DFT results

According to r2SCAN, MoMnGa8 (Pm-3m) has a bulk modulus of 98 GPa.
According to r2SCAN, CoInAs (Pmn21) has a bulk modulus of 97 GPa.
At the r2SCAN level, MgAg4Ga3 (C2/m, No. 12) shows a bulk modulus of 81 GPa.
According to r2SCAN+D4, Ge2SiP3 (C2/m, No. 12) has a bulk modulus of 34 GPa.
At the r2SCAN level, TiTa3CoOs3Sb4 (R3m, No. 160) shows a bulk modulus of 189 GPa.
At the r2SCAN level, Mo3AsP2 (R32, No. 155) shows a bulk modulus of 217 GPa.
At the r2SCAN level, Ti3Rh6SnGe2 (Immm) shows a bulk modulus of 213 GPa.
According to r2SCAN+D4, bismuth disulfide (BiS2) (C2/m, No. 12) has a bulk modulus of 35 GPa. Experimentally, BiS2 (C2/m) has a bulk modulus of 35.5 GPa (monoclinic high-pressure phase, powder XRD in diamond anvil cell).